{"formula": "Al on 1-plane Si on GaP(110)", "xc": "GGA-PBEsol", "interfacial separation energy [J m-2]": 2.38, "Fermi-level pinning slope S": 0.073}
{"formula": "VCrH3", "sg": "Cmme", "xc": "r²SCAN", "largest local moment [μB]": 2.37, "saturation magnetisation μ_0M_s [T]": 0.00, "spin polarization ratio at the Fermi energy (absolute value) [%]": 0.0}
{"formula": "WSeTe", "sg": "P-3m1", "case": "2D sheet, 3-layer stack", "xc": "rev-vdW-DF2", "cleavage energy E_cl [J m-2]": 0.41}
{"formula": "GeOF2", "sg": "C2/c", "xc": "rev-vdW-DF2", "cell volume per atom [Å³ per atom]": 10.8}
{"formula": "cubic VFeSb", "xc": "GGA-PBEsol", "incompressibility [GPa]": 179}
{"formula": "Nb2O5 (niobia)", "sg": "P2_1/m", "xc": "PBE+D3(BJ)", "calculated lowest direct band-gap energy E_dir [eV]": 2.864, "measured": "Nb2O5 (orthorhombic T-phase, Pbam): band gap = 3.42 eV (powder, UV-vis spectroscopy)"}
{"formula": "KNa2Sb", "sg": "Fm-3m", "xc": "r²SCAN", "incompressibility [GPa]": 21}
{"formula": "AlN (aluminium nitride)", "case": "+3% uniaxial deformation along [11-20], cell otherwise fixed", "xc": "GGA-PBE", "CBM effective mass [m_0]": 0.28}
{"formula": "KTlC4", "sg": "P-3m1", "xc": "r2SCAN+rVV10, from the optical spectrum", "intraband plasma energy ħω_p [eV]": 3.14}
{"formula": "LuAlO3 (lutetium orthoaluminate)", "sg": "R-3", "xc": "HSE", "magnetic moment per atom [Bohr magnetons per atom]": 0.00}
{"formula": "Cu2MoSe4", "sg": "I-42m", "xc": "r²SCAN", "ρ [g/cm3]": 5.23, "cohesive energy (E_coh) [eV atom⁻¹]": 3.79}
{"formula": "MgO (magnesia)", "case": "6 GPa", "xc": "GGA-PBEsol", "cell volume per atom [Å³ per atom]": 9.0, "measured": "MgO (Fm-3m) at ambient pressure: volume = 9.34 Å³/atom (296 K, diffraction)"}
{"formula": "Rb2BaHg2F4", "sg": "C2/m", "xc": "r2SCAN+rVV10", "cell volume per atom [Å³ per atom]": 25.6}
{"formula": "Mg2Rh5GeB2", "sg": "P4/mbm", "xc": "GGA-PBE", "magnetic moment per atom [Bohr magnetons per atom]": 0.00}
{"formula": "Eu3Lu4O9", "sg": "C2/m", "xc": "r²SCAN", "remark": "the magnetic order is undecided", "largest local moment [μB]": 6.65, "saturation magnetisation μ_0M_s [T]": 0.00, "spin polarization ratio at the Fermi energy (absolute value) [%]": 0.0, "energy gain of the FM state over the most stable alternative spin configuration [meV per magnetic atom]": -2}
{"formula": "LaBiTe3", "sg": "C2/m", "xc": "r2SCAN+rVV10", "lowest optical phonon frequency [cm^-1]": 32, "top of the phonon spectrum at Γ with the LO–TO correction applied [cm^-1]": 157}